1. pyrite-type magnesium peroxide, Au_Mg, sublattice concentration 1/16: optB86b-vdW theoretical largest gap near EF 1.915 eV, theoretical occupied-unoccupied gap 0.000 eV; vs experiment: MgO2 (Pa-3): optical gap = 4.41 eV (nanostructure, UV-Vis absorption)
2. Ba₂Ir₄Sn₅ (space group Cmcm): DFT-r2SCAN distance between the nearest iridium and tin atoms 2.55 Å, distance between the nearest barium and tin atoms 3.53 Å